First-principles data

chalcopyrite zinc silicon arsenide | PBEsol | lowest zone-centre optic mode frequency (negative when imaginary) 70.88 cm⁻¹ | lattice thermal conductivity (κ<sub>xx</sub> + κ<sub>yy</sub> + κ<sub>zz</sub>)/3 at 300 K 19.35 W m⁻¹ K⁻¹ | κ<sub>L</sub> (⊥ c, 300 K) 19.61 W m⁻¹ K⁻¹ | κ<sub>ph</sub> ∥ c at 300 K 18.81 W m⁻¹ K⁻¹ | average κ<sub>L</sub> at 300 K (isotopically pure) 20.01 W m⁻¹ K⁻¹; vs lab value: thermal conductivity = 14 W/(m K) (298 K), thermal conductivity = 14 W/(m K) (300 K)
TcHg<sub>2</sub>Cl<sub>8</sub> (C2/m) | r2SCAN+rVV10 | ΔH<sub>f</sub> -0.90 eV/atom
LiHfPdGa (F-43m) | SOGGA | ε(0) 25.3
Na4SiO4 (P-1), electrons | r2SCAN+SOC | thermoelectric power at 600 K and a carrier density of 1e+18 cm⁻³ -489 μV K⁻¹ | thermoelectric power at 600 K and a carrier density of 1e+19 cm⁻³ -293 μV K⁻¹ | thermoelectric power at 600 K and a carrier density of 1e+20 cm⁻³ -120 μV K⁻¹
cesium tantalate (Cmmm) | HSE06 | theoretical minimum direct band gap 3.688 eV
CaTi<sub>0.25</sub>V<sub>0.75</sub>O<sub>3</sub> (Pnma), disordered solid solution | r2SCAN+U | average magnitude of the local V spin moment (atomic spheres) 0.75 μB
β-tin, +1.6% equibiaxial strain in (100) | LDA | lowest zone-centre optic mode frequency (negative when imaginary) 47.28 cm⁻¹
Co<sub>2</sub>CdKCl<sub>8</sub> (P-1) | r2SCAN+U+rVV10 | minimum Co–Cl interatomic distance 2.20 angstrom | minimum Cd–Cl interatomic distance 2.60 angstrom | minimum K–Cl interatomic distance 3.41 angstrom
Pb<sub>5</sub>SnPt<sub>6</sub> (R32), -0.75% equibiaxial strain in (0001) | PET-MAD-S 1.6 (machine-learned potential) | lowest zone-centre optic mode frequency (negative when imaginary) 56.21 cm⁻¹
Y2RhIr4Ge3 (P-4m2) | r2SCAN | average volume per atom 17.7 Å3/atom
Mo<sub>2</sub>NiO<sub>6</sub> (C2/m) | r2SCAN+U | density ρ 5.86 g cm⁻³ | decomposition energy ΔE<sub>d</sub> (compound minus competing phases) 111 meV atom⁻¹
BeMgS<sub>2</sub> (I-42d), temp. 600 K | r2SCAN | lattice thermal conductivity (κ<sub>l</sub>) along [100] 11 W m⁻¹ K⁻¹ | κ<sub>L</sub>,b 11 W m⁻¹ K⁻¹ | lattice thermal conductivity along [001] 9.4 W m⁻¹ K⁻¹